Simulation summary

compound & symmetry & system & method & remark & result & experimental value \\
\hline
Al$_5$Zn$_2$Ca & No. 71 & - & r²SCAN & - & elastic constant (C11) 95.6 GPa; elastic constant (C12) 52.4 GPa; elastic constant (C13) 41.7 GPa; elastic constant (C22) 137 GPa; elastic constant (C23) 64.5 GPa; elastic constant (C33) 107 GPa & - \\
Al$_4$NiRhRu$_2$ & No. 25 & under uniaxial strain of -3% in the [100] direction, other dimensions fixed & HSE06 & - & density of states within about 0.2 eV of the Fermi level 0.151 states/eV per atom; energy relative to the unstrained cell 14.48 meV/atom; uniaxial stress, positive in tension -12.40 GPa & - \\
C$_{10}$H$_{15}$AuClOP & No. 2 & - & r2SCAN+rVV10 & - & mean Bader charge (Au) 0.04 e; mean Bader charge (H) 0.08 e; mean Bader charge (C) -0.14 e; mean Bader charge (P) 2.24 e; mean Bader charge (O) -1.42 e; mean Bader charge (Cl) -0.58 e & - \\
Ni3RhSe4 & P-43m & - & r²SCAN & - & field gradient's asymmetry (Se) 0.00 & - \\
LiTaRuSi & F-43m & - & r²SCAN & - & computed smallest direct gap 1.855 eV & - \\
2H-WS2 & P63/mmc & - & r2SCAN+rVV10 shifted to the HSE06 gap & - & computed onset above band gap 0.67 eV; onset of direct absorption at 10 per μm 2.39 eV; direct absorption at 589 nm 0.00 per μm; efficiency of an ideal solar cell 0.5 μm thick by direct absorption 11.2 % & - \\
monoclinic Cu$_2$GeS$_3$ & No. 9 & - & an optimally tuned hybrid with spin-orbit coupling & - & computed band gap 1.16 eV & band gap = 1.65 eV (powder, 295 K, quantum-efficiency edge) \\
(H3O)HSO4 & P21/c & - & r2SCAN+rVV10 & - & bulk over shear modulus 2.12; longitudinal sound speed 4.22 km/s; transverse sound speed 2.27 km/s; mean sound speed 2.54 km/s; Debye temperature 360 K; minimum lattice thermal conductivity 1.1 W/(m K) & - \\
In$_2$Pd$_9$V & No. 123 & - & r²SCAN & - & bulk modulus 165 GPa & - \\
AgPd3O6 & Cmmm & - & r²SCAN & - & colour CIELAB (L*) 72; colour CIELAB (a*) 0.00; colour CIELAB (b*) -1; colour CIELAB (C*) 1 & - \\
BaGeSi3O9 & P-6c2 & at 300 K & r²SCAN & - & median speed (heat carriers along the best direction) 2.2 km/s; median lifetime (heat carriers along the best direction) 3.3 ps & - \\
Al$_3$Ag$_4$MgCa$_2$ & No. 115 & - & r²SCAN & - & states at the Fermi level per eV per atom of its element (Ca 3d) 0.52; states at the Fermi level per eV per atom of its element (Ag 4d) 0.063; states at the Fermi level per eV per atom of its element (Al 3p) 0.77 & - \\
UNiSrS$_4$ & No. 11 & - & r²SCAN & - & mean Bader charge (Sr) 1.55 e; mean Bader charge (Ni) 0.47 e; mean Bader charge (U) 2.08 e; mean Bader charge (S) -1.03 e & - \\
Nb$_7$LiO$_{12}$ & No. 14 & - & r2SCAN shifted to the HSE06 gap & - & refractive index at long wavelengths 3.93; electronic permittivity 15.4; refractive index at 589 nm 2.69; birefringence at long wavelengths 0.797; birefringence at 589 nm 0.965; onset of direct absorption at 1 per μm 0.71 eV & - \\
Tl$_3$O$_4$ & No. 227 & - & r²SCAN & - & bulk modulus 110 GPa & - \\
LaRh & Pnma & - & r²SCAN & - & field gradient Vzz (La) -7.65 ×10²¹ V/m²; field gradient's asymmetry (La) 0.22; quadrupole coupling size (La) 38.1 MHz; highest NQR line (La) 8.12 MHz; field gradient Vzz (Rh) 6.54 ×10²¹ V/m²; field gradient's asymmetry (Rh) 0.63 & - \\
Cs$_2$LiYB$_6$H$_{24}$ & No. 202 & n-type carriers & HSE06 + SOC & - & Seebeck coefficient at 600 K (doping 1e+18 per cm³) -749 μV/K; Seebeck coefficient at 600 K (doping 1e+19 per cm³) -550 μV/K; Seebeck coefficient at 600 K (doping 1e+20 per cm³) -353 μV/K; Seebeck coefficient at 600 K (doping 1e+21 per cm³) -159 μV/K & - \\
ZrCu$_2$Sr$_2$Se$_5$ & No. 12 & - & r²SCAN & - & energy above hull 7 meV/atom; cohesive energy 4.45 eV/atom; density 5.58 g/cm³ & - \\
Mg in place of Ga at the interface of NiAl(001) on GaAs(001) & - & 1.56×10¹⁴ per cm² & r²SCAN & the reference site may not be converged; a lone dopant may differ; an idealized interface; this method failed its lab check on Si and Ge & segregation energy (from the interior of GaAs) -0.95 eV & - \\
In$_4$Al$_3$As$_4$Bi$_3$ & No. 160 & - & r²SCAN & - & density of states within about 0.4 eV of the Fermi level 0.081 states/eV per atom & - \\
CuNi$_2$Ba & No. 160 & - & r²SCAN & - & quadrupole coupling size (Cu) 37.7 MHz; highest NQR line (Cu) 18.8 MHz & - \\
Al$_3$FeSc$_3$Si$_2$ & No. 189 & - & r²SCAN & - & mean field temperature 528 K; Curie Weiss temperature -562 K; magnon bandwidth 157 meV; fastest magnon speed 93 km/s & - \\
Mo$_3$Ni$_2$Cl$_{14}$ & No. 1 & - & r2SCAN+U+rVV10 & - & net magnetic moment 0.11 μB/atom & - \\
NiGa2S4 & P-3m1 & at 600 K & r2SCAN+rVV10 & - & frequency below which heat is carried (50%) 64 cm-1; frequency below which heat is carried (90%) 124 cm-1 & - \\